First-principles data

Q: What does DFT (PBEsol) give for Al$_{2}$B$_{3}$N$_{5}$ in R3m (external pressure of 5 GPa) (remark: without LO-TO splitting)?
A: The top zone-centre optical mode is 1224 cm-1.

Q: What does MACE-MPA-0 (machine-learned potential) give for Cs$_{2}$AgAuTe$_{2}$ in P-6m2 (remark: without LO-TO splitting)?
A: The top zone-centre optical mode is 140 cm-1.

Task: estimate the rigid-ion Morse (force field) result for gadolinium digermanate (Gd$_{2}$Ge$_{2}$O$_{7}$) in C2/m (remark: without LO-TO splitting).
Answer: top zone-centre optical mode 994 cm-1

Task: estimate the r2SCAN meta-GGA result for InGaHfF6 in C2 (remark: has imaginary modes; without LO-TO splitting).
Answer: top zone-centre optical mode 583 cm-1

Q: What does SevenNet-l3i5 (machine-learned potential) give for AgBiOTe in P4/nmm (+2.25% shear strain between [001] and [110]) (remark: doubtful: the differences between the cells may be largely numerical noise or rounding; without LO-TO splitting)?
A: The top zone-centre optical mode is 355 cm-1.

Task: estimate the r2SCAN meta-GGA result for Hg$_{4}$Be$_{3}$Se$_{2}$Te$_{5}$ in R3m (remark: without LO-TO splitting).
Answer: top zone-centre optical mode 515 cm-1

Q: What does PET-OMat-S (machine-learned potential) give for Cu$_{2}$SiO$_{4}$ in I-42d ((001) biaxial strain, ε = -0.8%) (remark: without LO-TO splitting)?
A: The top zone-centre optical mode is 854 cm-1.

Task: estimate the r2SCAN meta-GGA result for L12 Ni$_{3}$Pt in Pm-3m (remark: has imaginary modes; without LO-TO splitting).
Answer: top zone-centre optical mode 259 cm-1

Task: estimate the r2SCAN meta-GGA result for calcium tellurate (CaTeO$_{4}$) in Pbcn (remark: without LO-TO splitting).
Answer: top zone-centre optical mode 798 cm-1

Q: What does DFT (PBEsol) give for β-ZrSi in Cmcm (remark: without LO-TO splitting)?
A: The top zone-centre optical mode is 406 cm-1.

Q: What does HSE06 hybrid DFT give for rock-salt YN in Fm-3m (-0.8% biaxial strain in the (110) plane) (remark: without LO-TO splitting)?
A: The top zone-centre optical mode is 238 cm-1.

Q: What does PET-MAD-S 1.6 (machine-learned potential) give for Pb7S6Te in R-3m (remark: without LO-TO splitting)?
A: The top zone-centre optical mode is 233 cm-1.

Measurements on BaSi2 (orthorhombic, Pnma) find a highest zone-centre phonon of 486 cm⁻¹ (film, Raman microscopy).
Task: estimate the DFT (PBEsol) result for barium silicide (BaSi$_{2}$) in P6/mmm (under uniaxial strain of +1% in the [11-20] direction) (remark: without LO-TO splitting).
Answer: top zone-centre optical mode 435 cm-1

Q: What does DFT (PBEsol) give for Zn5S4Te in R3m (at 1.5 GPa) (remark: without LO-TO splitting)?
A: The top zone-centre optical mode is 346 cm-1.

Task: estimate the r2SCAN meta-GGA result for ErCuW$_{2}$O$_{8}$ in P-1 (remark: without LO-TO splitting).
Answer: top zone-centre optical mode 915 cm-1

Q: What does r2SCAN meta-GGA give for Ruddlesden-Popper Ba2SnO4 in I4/mmm (remark: without LO-TO splitting)?
A: The top zone-centre optical mode is 604 cm-1.

Task: estimate the AM05+SOC result for RuAl$_{2}$ in I4/mmm (under uniaxial strain of +0.75% in the [001] direction) (remark: without LO-TO splitting).
Answer: top zone-centre optical mode 449 cm-1

Q: What does HSE06 hybrid DFT give for Zn$_{2}$OSe in P3m1 (external pressure of 1 GPa) (remark: without LO-TO splitting)?
A: The top zone-centre optical mode is 485 cm-1.

Task: estimate the DFT (PBEsol) result for Np2Rh2Zn in P4/mbm (remark: without LO-TO splitting).
Answer: top zone-centre optical mode 182 cm-1

Task: estimate the PET-OMat-S (machine-learned potential) result for LaAuZn in P-6m2 (remark: without LO-TO splitting).
Answer: top zone-centre optical mode 156 cm-1

Task: estimate the GFN1-xTB (tight binding) result for B$_{6}$NAs$_{5}$ in Pmm2 (remark: without LO-TO splitting).
Answer: top zone-centre optical mode 819 cm-1

Q: What does r2SCAN+D3(BJ) give for C3S8 in P-1 (at 6 GPa) (remark: without LO-TO splitting)?
A: The top zone-centre optical mode is 1462 cm-1.

When ZrS3 (phase not stated) is measured, the highest zone-centre phonon is 530 cm⁻¹ (Ag diatomic S-S stretch, Raman).
Q: What does r2SCAN+rVV10 give for ZrS3 in Cmcm (remark: without LO-TO splitting)?
A: The top zone-centre optical mode is 536 cm-1.

Task: estimate the SevenNet-0 (machine-learned potential) result for Co2Pt7 in P-31m (remark: without LO-TO splitting).
Answer: top zone-centre optical mode 177 cm-1